DFT-HSE06 gives rhombohedral Pd3 S1 Se1 Tl2 (space group R3m) a calculated energy band gap of 0.00 eV. DFT-r2SCAN predicts that orthorhombic Ca1 Cu1 Mg1 Se4 V1 (space group Cmc2_1) has a calculated energy band gap of 0.18 eV. Experimentally, unstrained CuInTe2 (chalcopyrite, I-42d) has a band gap of 0.95 eV (298 K). HISS gives CuInTe2 (space group I-42d) (-3% uniaxial strain along [100], other dimensions held) a calculated energy band gap of 1.49 eV. optB88-vdW predicts that tetragonal Ag2 Al1 Pd2 (space group I4/mmm) (+4.5% [100]/[001] shear strain) has a calculated energy band gap of 0.00 eV. r2SCAN+rVV10 predicts that rhombohedral Al3 B4 O12 Sm1 (space group R32) (remark: 4f levels left out) has a calculated energy band gap of 6.02 eV. HSEsol gives tetragonal O12 Sn1 Sr4 Zr3 (space group P4/mmm) (at p = 2 GPa) a calculated energy band gap of 4.70 eV. DFT-HSE06 gives the (110) surface of ScZrRuGa (space group P4mm) (11.5 Å film) a calculated energy band gap of 0.00 eV. DFT-HSE06 predicts that triclinic Br1 I2 In1 (space group P-1) has a calculated energy band gap of 2.69 eV. HISS+SOC predicts that hexagonal Ag1 Sb2 Ti6 (space group P-62m) has a calculated energy band gap of 0.00 eV. DFT-r2SCAN predicts that CoAuZn6 (space group C2/m) has a calculated energy band gap of 0.00 eV. LAK predicts that tetragonal La1 Pb2 Pt1 Si1 (space group I4mm) (+2.4% uniaxial deformation along [110], cell otherwise fixed) has a calculated energy band gap of 0.00 eV. DFT-r2SCAN gives cubic Ac1 B3 H12 (space group Fm-3c) a calculated energy band gap of 5.80 eV. DFT-PBEsol gives tetragonal Lu1 Mo5 (space group P4/mmm) (-0.5% uniaxial deformation along [100]) a calculated energy band gap of 0.00 eV. r2SCANh gives monoclinic I1 La1 N2 Sn1 (space group P2_1/m) (at p = 2 GPa) a calculated energy band gap of 1.86 eV. DFT-HSE06 predicts that Si5C2N4 (space group P63cm) has a calculated energy band gap of 4.75 eV. Experimentally, unstrained GaN (2H, P63mc) has a band gap of 3.4 eV. DFT (LDA) gives wurtzite GaN (+2.25% [11-20]/[1-100] shear strain) a calculated energy band gap of 2.05 eV. HSE06+D3(BJ) predicts that orthorhombic Cl1 F3 (space group Cmc2_1) has a calculated energy band gap of 4.51 eV. Experimentally, O3 W1 (phase not stated) has a band gap of 2.7 eV (indirect, approximate). DFT-HSE06 gives monoclinic O3 W1 (space group P2_1/c) a calculated energy band gap of 2.87 eV. DFT-HSE06 predicts that monoclinic B1 K2 Li1 S3 (space group C2) has a calculated energy band gap of 4.09 eV. DFT-r2SCAN gives monoclinic Ca2 Pb3 Sn1 Sr2 Te8 (space group C2/m) a calculated energy band gap of 1.68 eV. DFT-PBEsol predicts that monoclinic Mg2 Se3 Te1 Zn2 (space group C2) has a calculated energy band gap of 1.69 eV. DFT-HSE06 predicts that Pt3Mg (space group Pm-3m) has a calculated energy band gap of 0.00 eV. DFT-HSE06 predicts that monoclinic Ag5 K7 O16 Sb4 (space group P2) has a calculated energy band gap of 2.33 eV. In experiments on BeO (wurtzite, P63mc), the band gap is 10.6 eV. DFT-r2SCAN predicts that zinc-blende BeO has a calculated energy band gap of 7.79 eV.